Crystal  Space group  lab value  Functional  Volume [Å³ per atom]
zirconia (ZrO₂)  C2/c  ZrO2 (P21/c): volume = 11.72 Å³/atom (diffraction)  DFT (r2SCAN)  15.3
LiSrAmTeO6  Pc  -  DFT (r2SCAN)  12.4